DFT results

tetragonal GeO2; vdW-DF3-opt2; bulk modulus B: 222 GPa [experiment: bulk modulus = 247 GPa (powder, diamond-anvil X-ray diffraction)]
Li5AlS4 (P2_1/m); r²SCAN; bulk modulus B: 37 GPa
VPd2Au2 (I4/mmm); r²SCAN; bulk modulus B: 161 GPa
SrMoO3(HAsO4)·H2O (C2/c); r²SCAN; bulk modulus B: 43 GPa
hexagonal GeSb2Te4; r2SCAN+rVV10; bulk modulus B: 34 GPa
Fe2Al (I4/mmm); r²SCAN; bulk modulus B: 149 GPa
ordered Zr0.5Ti0.5Br4 (P2); rVV10; bulk modulus B: 16 GPa
FePd3Pt4 (I4/mmm); r²SCAN; bulk modulus B: 225 GPa
NbMoB3 (Cmcm); r²SCAN; bulk modulus B: 307 GPa
anti-Th3P4-type Y4Sb3; r²SCAN; bulk modulus B: 68 GPa
BeO (P42/mnm); r²SCAN; bulk modulus B: 213 GPa [experiment: BeO (bromellite, wurtzite, P63mc): bulk modulus = 212 GPa (assuming K' = 4)]
MnPd4Au (Cmmm); r²SCAN; bulk modulus B: 165 GPa
ordered Li2MgHf0.5Zr1.5N4 (R-3m); r²SCAN; bulk modulus B: 162 GPa
Ca2V2O7(O2) (C2/c); r²SCAN; bulk modulus B: 43 GPa
LiFeCr4S8 (F-43m); r²SCAN; bulk modulus B: 80 GPa
Nb3Te2 (I4/mmm); r2SCAN+rVV10; bulk modulus B: 65 GPa